Crystal, Symmetry, System, Method, Result, experimental value
bismuth copper oxyselenide (BiCuOSe), P4/nmm, -, "PBEsol, harmonic", "vibrational contribution to the entropy at T = 298 K from DFT-PBEsol 148.8 J/(mol K); lowest phonon frequency at cell-doubling q-points (PBEsol, negative if imaginary) 24 cm^-1; GGA-PBEsol frequency of the top Gamma-point phonon excluding the LO shift 417 cm^-1; PBEsol mean phonon frequency ⟨ω⟩ 168 cm^-1; harmonic ZPVE at the GGA-PBEsol level 31.2 meV per atom; upper-to-lower edge frequency ratio of the lowest phonon band gap (PBEsol, 1 if no gap) 1.36", -
YAg2, I4/mmm, -, GGA-PBEsol, frequency of the lowest Γ-point optical mode (negative values denote imaginary frequencies) 108.9 cm^-1; mean coefficient of linear thermal expansion at room temperature 14.60 ppm/K; basal-plane linear expansion coefficient α_⊥ at room temperature 15.87 ppm/K; linear expansion coefficient α_∥c at room temperature 12.07 ppm/K; Grüneisen parameter at room temperature 1.919; C_p at room temperature 75.60 J/(mol K), -
Li4PdPt3H4, P4/mmm, element: H, "a learned potential, harmonic, on a structure that the potential relaxed and DFT didn't", "ω_upper/ω_lower of the lowest phonon gap (MLIP, 1 if none) 1.75; zero-point energy from a machine-learned potential 94.0 meV per atom; vibrational entropy at 298 K from a machine-learning potential 224 J/(mol K); MLIP-predicted mean hydrogen phonon frequency 1011 cm^-1; single-axis rms vibrational amplitude of hydrogen at 298 K with a machine learning interatomic potential 0.147 angstrom", -
FrMo3O8, P-3m1, -, "PBEsol, harmonic", edge ratio ν_high/ν_low of the lowest-frequency vibrational band gap calculated with PBEsol (1 if no gap opens) 1.92; harmonic ZPVE at the GGA-PBEsol level 62.9 meV per atom; vibrational contribution to the entropy at T = 298 K from DFT-PBEsol 313 J/(mol K), -
stishovite (silicon dioxide) (SiO2), P42/mnm, -, GGA-PBEsol, mean coefficient of linear thermal expansion at room temperature 4.182 ppm/K; Grüneisen parameter at room temperature 1.218; C_p at room temperature 42.36 J/(mol K); third-law entropy at 298.15 K 24.756 J/(mol K), "linear thermal expansion coefficient 8 10⁻⁶/K (stishovite, along a, 291 to 773 K), Grüneisen parameter 1.35 (stishovite, 298 K), heat capacity 42.3 J/(mol K) (stishovite), standard entropy 24 J/(mol K) (polycrystal, 298.15 K, thermal relaxation calorimetry)"
CaGaGeH, P3m1, -, PET-OMAD-S (machine-learned potential), frequency of the lowest Γ-point optical mode (negative values denote imaginary frequencies) 143.3 cm^-1; mean coefficient of linear thermal expansion at room temperature 23.99 ppm/K; basal-plane linear expansion coefficient α_⊥ at room temperature 5.775 ppm/K; linear expansion coefficient α_∥c at room temperature 60.43 ppm/K; Grüneisen parameter at room temperature 1.863; C_p at room temperature 81.24 J/(mol K), -
Pb7GeS8, P213, -, "a learned potential, harmonic, at constant volume, on a structure that the potential relaxed and DFT didn't", harmonic heat capacity at 298 K by a learned potential 381 J/(mol K), -
NbRu2Al, P4/mmm, -, PET-OMAD-S (machine-learned potential), third-law entropy at 298.15 K 105.96 J/(mol K), -
Cs4Sb2S5, C2, -, "a learned potential, harmonic, at constant volume, on a structure that the potential relaxed and DFT didn't", harmonic heat capacity at 298 K by a learned potential 261 J/(mol K), -
cubic mercury(II) fluoride (HgF2), -, -, GGA-PBEsol, frequency of the lowest Γ-point optical mode (negative values denote imaginary frequencies) 186.8 cm^-1; C_p at room temperature 74.04 J/(mol K); third-law entropy at 298.15 K 103.53 J/(mol K), -
Na4Mg4Bi3Sb, Pmc21, -, "a learned potential, quasi-harmonic to first order, at constant pressure, on a structure that the potential relaxed and DFT didn't", MLIP-predicted specific heat at constant pressure at room temperature 294 J/(mol K), -
platinum (Pt), Fm-3m, at 5 GPa, GGA-PBEsol, mean coefficient of linear thermal expansion at room temperature 7.450 ppm/K; Grüneisen parameter at room temperature 2.498; C_p at room temperature 25.63 J/(mol K); third-law entropy at 298.15 K 39.83 J/(mol K), "Pt (fcc, Fm-3m) at ambient pressure: linear thermal expansion coefficient 9 10⁻⁶/K (293 K), Grüneisen parameter 2.54, heat capacity 26.1 J/(mol K) (293 K), standard entropy 10 cal/(mol K)"